Simulation summary

Our DFT code (LDA) gives the Y$_{3}$Si$_{5}$/Si junction with La-first stacking and 2/3 of plane 1 occupied by Ga at a doping level of 2.5 × 10²⁰/cm³ a work of separation of 2.60 J/m², a Fermi level's depth in the slab's own bands of 0.00 eV, a log10 of the n-type contact resistivity of -9.12 Ω cm² and a log10 of the p-type contact resistivity of -8.82 Ω cm².
DFT-r2SCAN gives CsInTe$_{2}$ in #15 a formation energy of -0.91 eV per atom.
DFT-HSE06 gives Rb$_{2}$CuAsSe$_{4}$ in #70 a calculated least direct gap of 1.35 eV.
Measurements on CuInSe2 (I-42d) find a surface ionisation energy of 5.65 eV (single crystal, (011) face, photoelectron spectroscopy). DFT-r2SCAN predicts that the (110) facet of chalcopyrite copper indium diselenide in #122 (4.1 Å thick layer) has a surface ionization energy of 5.50 eV.
DFT-r2SCAN predicts that Zr3B4 in Immm has a formation energy of -0.87 eV per atom.
Experiment gives unstrained PbS (rocksalt, Fm-3m) a smallest direct gap of 0.41 eV (300 K). GW (G₀W₀@PBE) gives B1 lead sulfide ((001) biaxial strain, ε$_{∥}$ = +3.6%, ε$_{⊥}$ = 0) a calculated smallest direct gap of 0.955 eV.
DFT-PBEsol gives LaSc$_{2}$N$_{3}$ in #164 a formation energy of -1.68 eV per atom.
DFT-PBEsol gives MgCdTe$_{2}$ in #115 a lowest optical phonon at the zone centre (negative if imaginary) of 42.56 cm⁻¹, a mean electronic relative permittivity of 6.975, a mean lattice thermal conductivity at 300 K of 5.043 W/(m K), a lattice thermal conductivity across the c axis at 300 K of 5.234 W/(m K), a lattice thermal conductivity along the c axis at 300 K of 4.661 W/(m K) and a mean lattice thermal conductivity at 300 K with a single isotope of each element of 5.140 W/(m K).
DFT-PBE gives CrRh in #123 a volume of 13.3 Å³ per atom.
a fit to the RPA's screening (on r2SCAN's bands) predicts that Li$_{5}$ZnSnSb in #160 has an inverse range of the screening of 1.14 Å⁻¹.
DFT-r2SCAN predicts that trigonal potassium hexafluorogermanate has a calculated band gap of 7.27 eV.
DFT-PBE predicts that CePd2In in P6_3/mmc has a density of 9.04 g/cm³, an energy above competing phases of 13 meV/atom, a cohesive energy of 4.24 eV/atom and a states at Fermi level of 1.98 per eV per atom.
DFT-r2SCAN predicts that BaCaTe$_{2}$S$_{6}$ in #146 has a volume of 29.5 Å³ per atom.
DFT-PBEsol predicts that TaTiMo in #156 has a density of states within about 0.2 eV of the Fermi level of 1.126 states/eV per atom, a shear modulus (Hill average) of 62.37 GPa, a Young's modulus (Hill average) of 168.9 GPa, an elastic constant C11 of 269.2 GPa, an elastic constant C12 of 178.6 GPa and an elastic constant C13 of 146.7 GPa.
r2SCAN+U gives Fe$_{3}$MoO$_{6}$ in #4 a density of 5.33 g/cm³ and an energy above competing phases of 67 meV/atom.
VASP (PBEsol with hybrid band edges) gives CuI, doped with 10^17.9 cm⁻³ Li, grown at 100 °C with anion share 0.8 a log10 of the holes per cm³ of 18.24, an acceptor level of 0.150 eV and a log10 of the compensating charge per cm³ of 14.42.
DFT-r2SCAN gives CuTiS2 in P-3m1 a density of states within about 0.2 eV of the Fermi level of 0.621 states/eV per atom, a mean Fermi velocity of 3.379 10⁵ m/s, a Drude plasma energy (mean over directions) of 3.908 eV, a Drude plasma energy (in the basal plane) of 4.555 eV, a Drude plasma energy (along c) of 2.077 eV and a resistivity times mean free path, ρλ (mean over directions) of 12.41 10⁻¹⁶ Ω m².
revTPSS predicts that Ca$_{2}$Br$_{3}$Cl in #6 has a mean electron effective mass of 0.76 electron masses.
r2SCAN+rVV10 gives AgCrP2Se6 in C2 a density of 4.96 g/cm³, an energy above competing phases of -42 meV/atom and a cohesive energy of 3.38 eV/atom.
r2SCAN+U predicts that Rb$_{6}$V$_{11}$O$_{28}$ in #1 has a formation energy of -2.42 eV per atom.
DFT-PBEsol gives Ba$_{2}$Sr$_{2}$Tl in #139 a formation energy of -0.20 eV per atom.
optB88-vdW gives Pd$_{2}$Se$_{3}$S in #4 a density of 6.13 g/cm³ and a states at Fermi level of 0.08 per eV per atom.
DFT-r2SCAN gives La3Cu3O7 in Cm a density of 5.47 g/cm³, an energy above competing phases of 67 meV/atom and a cohesive energy of 5.71 eV/atom.
DFT-PBEsol predicts that WAlB in Cmcm has an elastic Debye temperature of 556.2 K.
DFT-HSE06 predicts that K$_{2}$Mg$_{3}$SiP$_{4}$ in #21 has a formation energy of -0.63 eV per atom.
r2SCAN+U+rVV10 predicts that potassium hexachloromolybdate(IV) in #139 has a calculated least direct gap of 1.22 eV.
Experimentally, PbF2 (fluorite, Fm-3m) has an electronic permittivity of 2.9 (approximate value). DFT-r2SCAN predicts that lead fluoride in #38 has an electronic permittivity of 3.51, a lowest optical vibration at Γ of 17 cm⁻¹, a highest vibration at Γ, with the longitudinal shift of 374 cm⁻¹ and a mean frequency of the polar vibrations of 52 cm⁻¹.
DFT-r2SCAN gives Na$_{2}$Nb$_{2}$TeS$_{3}$ in #160 a calculated band gap of 0.55 eV.
DFT-r2SCAN predicts that MnV2O7 in R-3 has a density of 2.94 g/cm³, an energy above competing phases of 6 meV/atom and a cohesive energy of 5.57 eV/atom.
r2SCAN+rVV10 gives CsTlHgF6 in Pmmm (no spin) a density of 5.66 g/cm³ and a cohesive energy of 3.11 eV/atom.
DFT-r2SCAN predicts that zirconium titanate in #35 has a largest coupling of a longitudinal thickness vibration of 10.6 %, a largest longitudinal piezoelectric strain coefficient of 14.7 pC/N, a largest longitudinal piezoelectric stress coefficient of 3.16 C/m², a largest transverse coefficient e31,f of a clamped film of 2.32 C/m², a largest longitudinal piezoelectric voltage coefficient of 41.5 mV m/N and a largest harvesting figure e31,f²/ε of 19.5 GPa.
SCAN gives CdZnS$_{2}$ in #115 a calculated band gap of 1.88 eV.